Ionization energy
- No: 6.63 eV
- Lr: 4.96 eV